r2SCAN+rVV10 gives Sn4SbTe5 [I4/m] an average QTAIM atomic volume of Sn of 26.0 Å³, an average QTAIM atomic volume of Sb of 28.4 Å³ and an average QTAIM atomic volume of Te of 36.5 Å³. HSE06 gives DyAcPdTe3 [#11] (remark: 4f levels left out) a theoretical min. direct gap of 0.35 eV. r2SCAN gives HfZnIn2 [#123] an average QTAIM atomic volume of Hf of 16.8 Å³, an average QTAIM atomic volume of Zn of 17.7 Å³ and an average QTAIM atomic volume of In of 22.2 Å³. r2SCAN predicts that CrCoIr2 [#25] has a 3d-projected electron count per Cr site in the occupied bands of 5.0, a band center ε_3d − E_F of occupied Cr states of -2.67 eV, a 3d-projected electron count per Co site in the occupied bands of 7.7, a band center ε_3d − E_F of occupied Co states of -2.82 eV, a 5d-projected electron count per Ir site in the occupied bands of 7.9 and a band center ε_5d − E_F of occupied Ir states of -3.78 eV. r2SCAN predicts that Nb6Mo5Pd [Immm] has an unscreened free-electron (Drude) plasma energy of 4.47 eV, a lowest bare plasma energy over all polarisations of 4.21 eV, a lowest plasmon energy ħω_pl of 11.24 eV, a plasmonic quality factor −ε_1/ε_2 at 633 nm of 0.37, an opaque-surface solar absorptance α_sol of 32 % and a luminous transmittance of a 10 nm thick film of 15 %. r2SCAN predicts that BaCaPtO3 [C2/m] has a static relative permittivity of 17. r2SCAN with spin–orbit coupling predicts that electrons in Ag2TiF6 [P-31m] (remark: The electrons are so heavy that they may hop rather than move in bands, which the calculation assumes) has a maximum PF/τ at 300 K of 15 ×10¹⁰ W/(m K² s), a maximum PF/τ at 600 K of 11 ×10¹⁰ W/(m K² s) and a maximum PF/τ at 900 K of 7.9 ×10¹⁰ W/(m K² s). r2SCAN predicts that Al2SiO [I-42d] has a mean phonon frequency ⟨ω⟩ for Al atoms of 285 cm⁻¹, a mean phonon frequency ⟨ω⟩ for Si atoms of 301 cm⁻¹ and a mean phonon frequency ⟨ω⟩ for O atoms of 367 cm⁻¹. r2SCAN+U shifted to the HSE06 gap gives PbNi3(P2O7)2 [#14] a refractive index extrapolated to infinite wavelength of 1.77, a high-frequency relative permittivity of 3.15, an index of refraction n for 589 nm light of 1.79, a birefringence in the long-wavelength limit of 0.020, an optical birefringence at 589 nm of 0.021 and an Abbe number of 53. HSE06 gives SrAuZn [#62] a theoretical E_g of 0.0 eV. r2SCAN+U gives GdVO3 [#2] a valence band edge splitting ΔE_v between spin channels of 2.17 eV and an onset of opposite-spin states above the bottom of the conduction band of 0.66 eV. r2SCAN+U predicts that CuS2O7 [#2] has a distance between the nearest sulfur and oxygen atoms of 1.43 Å and a distance between the nearest copper and oxygen atoms of 1.95 Å. r2SCAN gives Sc2VRu5B2 [P4/mbm] a resistivity–mean free path product along the worst axis of 23.0 ×10⁻¹⁶ Ω m². LDA predicts that a sheet of VTe5 has an E_vac − E_F of 4.7 eV. r2SCAN gives BaBi6O4(PO4)4 [#2] a Ba-site V_zz of -5.18 ×10²¹ V/m², a quadrupole asymmetry parameter for barium of 0.92, a modulus of the barium nuclear quadrupole coupling e²Qq/h of 29.6 MHz and a highest ν_NQR(Ba) of 16.8 MHz. r2SCAN gives Ba6Sr2RhAu [#225] a single-crystal elastic constant C11 of 29.3 GPa, a single-crystal elastic constant C12 of 9.6 GPa and a single-crystal elastic constant C44 of 8.5 GPa. r2SCAN predicts that Ni8Pt2Sn [C2/m] has an electronic density of states N(E_F) with SO coupling of 1.16 per eV per atom. r2SCAN predicts that AmSi2O2N2 [#1] has an energy above the hull (EAH) of 0.0 meV/atom, an E_coh per atom of 6.02 eV/atom, a crystallographic density D_x of 6.56 g/cc and a SOC-corrected formation energy of -2.158 eV/atom. HSE06 with spin–orbit coupling gives electrons in BiCdSe2I [C2/m] a thermoelectric power at 600 K and a carrier density of 1e+18 cm⁻³ of -600 μV/K, a thermoelectric power at 600 K and a carrier density of 1e+19 cm⁻³ of -402 μV/K, a thermoelectric power at 600 K and a carrier density of 1e+20 cm⁻³ of -211 μV/K and a thermoelectric power at 600 K and a carrier density of 1e+21 cm⁻³ of -28 μV/K. r2SCAN gives Mg4Ag3Sn [#166] an electronic density of states N(E_F) with SO coupling of 0.29 per eV per atom. HSE06 gives Zr4Sb2O13 [C2/c] a theoretical E_g of 3.9 eV. rev-vdW-DF2 predicts that W3CrO12 [#8] (P = 15 GPa) (remark: doubtful) has a hole conductivity effective mass (directional harmonic mean) of 1.546 m_e. r2SCAN with spin–orbit coupling gives electrons as charge carriers in AlNbO4 (aluminum niobate) [#13] a thermoelectric power at 300 K and a carrier density of 1e+18 cm⁻³ of -623 μV/K, a thermoelectric power at 300 K and a carrier density of 1e+19 cm⁻³ of -426 μV/K, a thermoelectric power at 300 K and a carrier density of 1e+20 cm⁻³ of -238 μV/K and a thermoelectric power at 300 K and a carrier density of 1e+21 cm⁻³ of -108 μV/K. r2SCAN+U predicts that LuWO4 [#88] (remark: has imaginary modes) has a frequency of the most unstable phonon mode of -61 cm⁻¹ and a highest phonon frequency ω_max of 842 cm⁻¹. r2SCAN with HSE06 band edges predicts that the N vacancy in Sr7GeN6 [#60] (Wyckoff position 8d at (0.04, 0.4, 0.36), chemical potentials set by the host's decomposition phases) (remark: further charges may be stable) has a formation energy in the +3 charge state with the Fermi level at the valence band maximum of -2.17 eV, a formation energy in the +2 charge state with the Fermi level at the valence band maximum of -1.65 eV, a formation energy in the +1 charge state with the Fermi level at the valence band maximum of -0.76 eV and a formation energy in the 0 charge state with the Fermi level at the valence band maximum of 1.39 eV. r2SCAN gives NiAl6TiO12 [P-1] a modulus of elasticity in shear of 133 GPa and an E of 338 GPa. r2SCAN predicts that DyNi2B2C (dysprosium nickel borocarbide) [#139] has a resistivity ρ at 300 K of 32 μΩ cm. In experiments on it, the resistivity is 41.6 μΩ cm (single crystal, in the basal plane, 295 K, in-plane resistivity). r2SCAN gives PrMgPt [#189] a root mean square atomic displacement (Pr, ∥ c, 298 K) of 0.097 Å, a root-mean-square displacement of praseodymium perpendicular to the c axis at 298 K of 0.098 Å, a root mean square atomic displacement (Mg, ∥ c, 298 K) of 0.104 Å, a root-mean-square displacement of magnesium perpendicular to the c axis at 298 K of 0.105 Å, a root mean square atomic displacement (Pt, ∥ c, 298 K) of 0.093 Å and a root-mean-square displacement of platinum perpendicular to the c axis at 298 K of 0.106 Å. r2SCAN predicts that SrNi3B [Imma] has a spectral width of the indefinite-permittivity range of 0.00 eV and an average imaginary part of the interband relative permittivity (800–2500 nm) of 34. OFR2 gives Sc4NbTe4 [#12] a theoretical E_g of 0.0 eV. r2SCAN predicts that alpha-BaZr(PO4)2 [#12] has an average volume per atom of 15 A^3/atom. r2SCAN gives the (103) surface of ThCr2Si2-type BaCo2As2 [#139] (Co termination above As) a specific surface energy of 0.7 J m-2.